{"compound": "ZnTeSe (75.6% Se)", "space_group": "#216", "system": "configurationally random alloy", "method": "r²SCAN+rVV10", "volume [A^3/atom]": 24}
{"compound": "Mg5Ag", "space_group": "#189", "method": "DFT-r2SCAN", "reflectivity (450 nm) [%]": 88, "reflectivity (550 nm) [%]": 88, "reflectivity (633 nm) [%]": 87, "reflectivity (650 nm) [%]": 86}
{"compound": "film of orthorhombic SrCaSn (001) on tetragonal GeO2 (101)", "method": "r²SCAN+rVV10", "shortest nearest-neighbour distance across the interface [angstrom]": 2.17}
{"compound": "K2PdAs2", "space_group": "#63", "method": "HSE06 with spin–orbit coupling", "Seebeck coefficient S of the undoped material at 900 K [μV K⁻¹]": 30}
{"compound": "GaAlTe3", "space_group": "Cc", "system": "Te on Ga's site", "method": "r²SCAN+rVV10 with HSE06 band edges", "ZPL (e⁻ capture at q = 0) [eV]": 0.79, "structural relaxation energy after a defect of charge 0 captures an electron [eV]": 0.36, "⟨ħω⟩ (e⁻ capture, initial q = 0) [meV]": 19, "S (Huang–Rhys, lower bound) for e⁻ capture at q = 0": 18.7, "classical NMP barrier (e⁻ capture, initial charge state 0) [eV]": 0.13, "luminescence peak if a centre of charge 0 captures an electron radiatively [eV]": 0.43}
{"compound": "Mg4Rh5In", "space_group": "R-3m", "method": "DFT-r2SCAN", "mass per unit volume [g cm⁻³]": 7.99, "energy relative to competing phases [meV atom⁻¹]": 1, "crystal binding energy relative to isolated atoms [eV atom⁻¹]": 4.16, "D(EF) [per eV per atom]": 0.43}
{"compound": "NpF5", "space_group": "#15", "method": "DFT-HSE06", "calculated direct gap Eg^dir [eV]": 3.63}
{"compound": "Cd4BeTe5", "space_group": "#82", "method": "r²SCAN and r²SCAN+rVV10", "remark": "signs depend on the cell's orientation", "optical-phonon contribution to the Pockels tensor element r41 [pm/V]": -0.63, "optical-phonon contribution to the Pockels tensor element r63 [pm/V]": -0.51, "optical-phonon contribution to the Pockels tensor element r13 [pm/V]": -0.42, "optical-phonon contribution to the Pockels tensor element r51 [pm/V]": -0.43}
{"compound": "CeCo3B2", "space_group": "P6/mmm", "method": "rev-vdW-DF2", "volume [A^3/atom]": 11, "experiment": "volume = 11.23 Å³/atom (diffraction)"}
{"compound": "Mn5Fe", "space_group": "#65", "method": "DFT-r2SCAN", "volume [A^3/atom]": 14}
{"compound": "WSeS", "space_group": "#187", "system": "antisite selenium on the tungsten sublattice, 1d (1/3, 2/3, z) with z = 0.5", "method": "r²SCAN+rVV10 with HSE06 band edges", "(0/-) CTL above the VBM [eV]": 0.99, "(0/-) CTL below the CBM [eV]": 0.19}
{"compound": "CsMnZr6I14", "space_group": "#64", "method": "r²SCAN+rVV10", "ΔE(VB1–VB2) [eV]": 0.00}
{"compound": "Hf4C3Ge", "space_group": "#194", "system": "neutral hafnium monovacancy (6-fold site), supercell size: 48 atoms", "method": "r²SCAN-L", "density of states within about 0.4 eV of the Fermi energy [states/eV per atom]": 0.207}
{"compound": "RbPbVCl6", "space_group": "P312", "method": "r²SCAN+U+rVV10", "hole effective mass in the ab plane [m_0]": 2.3, "effective hole mass along the crystallographic c axis [m_0]": 12}
{"compound": "LaNiPN", "space_group": "#129", "method": "DFT-r2SCAN", "shear modulus [GPa]": 88.0, "elastic modulus (E) [GPa]": 223, "Poisson's ratio σ": 0.27, "mass per unit volume [g cm⁻³]": 6.86, "K [GPa]": 157, "AU": 0.07}
{"compound": "TiAgAl5", "space_group": "#8", "method": "rev-vdW-DF2", "density of states within about 0.4 eV of the Fermi energy [states/eV per atom]": 0.488}
{"compound": "Sr3Ga2N4", "space_group": "#15", "system": "electron carriers", "method": "r²SCAN with spin–orbit coupling", "Seebeck coefficient S at T = 900 K and doping concentration 1e+18 cm⁻³ [μV K⁻¹]": -469, "Seebeck coefficient S at T = 900 K and doping concentration 1e+19 cm⁻³ [μV K⁻¹]": -276, "Seebeck coefficient S at T = 900 K and doping concentration 1e+20 cm⁻³ [μV K⁻¹]": -122}
{"compound": "HfTiNb14", "space_group": "Cmmm", "method": "DFT-r2SCAN", "enthalpy of formation [eV atom⁻¹]": 0.0}
{"compound": "HgGa2SiP4", "space_group": "#31", "method": "DFT-HSE06", "net magnetic moment μ [μB per atom]": 0.0}
{"compound": "YWMnSi2", "space_group": "#119", "method": "DFT-r2SCAN", "400–700 nm absorption cross section per volume of a sphere in water in the small-particle limit [μm²/μm³]": 13, "700–1350 nm absorption cross section per volume of a sphere in water in the small-particle limit [μm²/μm³]": 4.9}
{"compound": "film of orthorhombic Zn2SnO4 (001) [spinel (100)] on orthorhombic Ba2ZnSb2 (110)", "method": "r²SCAN+rVV10", "W_sep [J m⁻²]": 1.28, "shortest nearest-neighbour distance across the interface [angstrom]": 2.48}
{"compound": "Li2HfS3", "space_group": "#12", "method": "DFT-r2SCAN", "C11 [GPa]": 117, "C12 [GPa]": 30.2, "C13 [GPa]": 20.1, "C22 [GPa]": 119, "C23 [GPa]": 19.8, "C33 [GPa]": 93.4}
{"compound": "CaIn2P2", "space_group": "P63/mmc", "system": "(10-10) surface, ending in In (out of InP) over P (out of InP) and Ca, from the bulk band edges", "method": "DFT-HSE06", "surface EA [eV]": 2.0}
{"compound": "amorphous Ni-W-N (36 at.% W and 12 at.% N, balance Ni)", "method": "DFT-r2SCAN", "remark": "a learned potential made the glass", "harmonic cV at 100 K [J/g·K]": 0.141, "harmonic cV at 150 K [J/g·K]": 0.182, "harmonic cV at 200 K [J/g·K]": 0.204, "harmonic cV at 250 K [J/g·K]": 0.218, "harmonic cV at 300 K [J/g·K]": 0.227, "harmonic cV at 400 K [J/g·K]": 0.237}